r2SCAN gives Fe2PtPd in P4/mmm (+1.6% biaxial strain in the (001) plane) a strain along the (001) plane normal of -1.599 %.
HSE06 gives a titanium-site vacancy in TiSnO3 in P2_1/m, monoclinic (remark: further charges may be stable) a (+1/0) thermodynamic transition level above the valence band edge of 0.44 eV, a (+1/0) thermodynamic transition level below the conduction band edge of 2.65 eV, a (0/-2) thermodynamic transition level above the valence band edge of 0.79 eV, a (0/-2) thermodynamic transition level below the conduction band edge of 2.29 eV, a (-2/-4) thermodynamic transition level above the valence band edge of 2.31 eV and a (-2/-4) thermodynamic transition level below the conduction band edge of 0.78 eV.
HSE06 predicts that GdFeON in Pca2_1, orthorhombic has a theoretical band gap of 2.74 eV.
r2SCAN gives CaRh4In6 in I-42m an unscreened Drude ħω_p of 2.86 eV, a first (lowest) plasmon energy of 11.18 eV, a localised surface plasmon Q factor (−ε1/ε2) for 633 nm light of 0.29, a solar absorptivity of the opaque material of 41 %, a T_vis of a 10 nm film of 31 % and a bandwidth of hyperbolic dispersion of 0.00 eV.
PBEsol gives TiSiC2 in Pmn2_1, orthorhombic an atomic volume of 11.6 Å³ per atom.
r2SCAN+rVV10 predicts that Hf10Ta2Be4HgSi8Te4 in C2/m, monoclinic has a weighted surface energy of the Wulff shape of 0.43 J/m^2, a surface area fraction of the dominant form on the equilibrium crystal shape of 80 %, a flatness of the Wulff polyhedron of 8.28, an elongation of the Wulff shape of 1 and an equilibrium morphology sphericity of 0.48.
r2SCAN + spin-orbit coupling gives holes in Li2Ti6O13 in C2/m (remark: The holes are so heavy that they may hop rather than move in bands, which the calculation assumes) a 300 K Seebeck coefficient when doped to 1e+18 carriers per cubic centimeter of 784 μV/K, a 300 K Seebeck coefficient when doped to 1e+19 carriers per cubic centimeter of 586 μV/K, a 300 K Seebeck coefficient when doped to 1e+20 carriers per cubic centimeter of 387 μV/K and a 300 K Seebeck coefficient when doped to 1e+21 carriers per cubic centimeter of 188 μV/K.
SevenNet-l3i5 (machine-learned potential) predicts that CrSn2 in P6_222, hexagonal (remark: not the ground state) has a bulk modulus B of 52 GPa.
r2SCAN+rVV10 and r2SCAN predicts that K3WO(SH)S3 in Pmn2_1, orthorhombic has a position of the strongest Raman peak of 474 cm-1, an area % of the strongest Raman peak of 16, a Raman efficiency dS/dΩ of the most intense line of 200 ×10⁻⁹ per cm per sr, a total Raman scattering efficiency of 1200 ×10⁻⁹ per cm per sr and a mean optical dielectric constant of 3.37.
r2SCAN+rVV10 gives Pb3SnTe4(010) in Pmn2_1, orthorhombic (outermost layer Te, subsurface Sn, from the bulk band edges) a surface ionisation energy of 4.59 eV.
r2SCAN+U gives SrMo3(BO3)4 in P1, triclinic a single-crystal elastic constant C24 of -18.2 GPa, a single-crystal elastic constant C25 of 2.4 GPa, a single-crystal elastic constant C26 of -46.8 GPa, a single-crystal elastic constant C34 of -43.8 GPa, a single-crystal elastic constant C35 of -31.6 GPa and a single-crystal elastic constant C36 of 11.0 GPa.
LAK gives Pd3Pb in Pm-3m (remark: doubtful: it includes the strain energy of another functional's geometry) an E_form of -0.23 eV per atom. In the lab, it shows a formation enthalpy of -118 kJ/mol (by direct synthesis calorimetry).
r2SCAN predicts that Ti3Nb2Ge3 in P6_3/mcm, hexagonal has an atomic volume of 16.8 Å³ per atom.
r2SCAN gives Ba8RhAu4 in R-3m, rhombohedral an E_form of -0.53 eV per atom.
r2SCAN and HSE06 gives Sr2Mn2O4Se in Pnma, orthorhombic a largest ωLO among the polar modes of 672 cm-1.
r2SCAN + spin-orbit coupling gives BaScSe2F in P4/mmm a ratio of electrical conductivity to relaxation time at 600 K without doping of 1.5e-05 ×10¹⁸ per Ω m s and a ratio of electrical conductivity to relaxation time at 900 K without doping of 0.0019 ×10¹⁸ per Ω m s.